compound & symmetry & case & method & remark & cell volume per atom [Å³/atom] & lab value \\
\hline
FeMg$_3$O$_4$ & P$\bar{1}$ & - & r2SCAN+U & - & 10 & - \\
SnPbTe$_2$ & P4/mmm & - & r²SCAN & - & 34 & - \\
TlCmW$_2$O$_8$ & C2/c & - & r²SCAN & - & 14 & - \\
ScPdP & F-43m & - & GGA-PBEsol & - & 17 & - \\
HgTlAsSe & R3m & - & GGA-PBEsol & - & 30 & - \\
BaTa2Se6 & P-31m & - & SevenNet-l3i5 (machine-learned potential) & - & 30 & - \\
ditin trioxide & C2/m & biaxially strained by +2% in the (001) plane & LDA & - & 15 & - \\
C$_{15}$H$_{14}$CoN$_2$O$_4$ & P$\bar{1}$ & - & r2SCAN+rVV10 & - & 9 & - \\
CoLi$_2$GeS$_4$ & Pc & - & r²SCAN & - & 20 & - \\
NbAu4 & I4/m & - & r2SCAN-L & - & 18 & - \\
Zr$_3$MgN & Pmmm & - & r²SCAN & - & 19 & - \\
zinc-blende CdTe & F-43m & - & MS2 & - & 34 & volume 34.01 Å³/atom (diffraction) \\
C8H6Br4 & P-1 & at 2 GPa & HSE06+D3 & - & 13 & C8H6Br4 (P-1) at ambient pressure: volume 14.70 Å³/atom (100 K, diffraction) \\
HfOI2 & R3m & at 1 GPa & HSE06+D3 & - & 23 & - \\
Zn$_2$Pd$_4$Ba$_3$ & C2/m & - & r²SCAN & - & 25 & - \\
Hg8S6TeSe & Pm & - & r²SCAN & doubtful: two programs disagree under PBEsol & 28 & - \\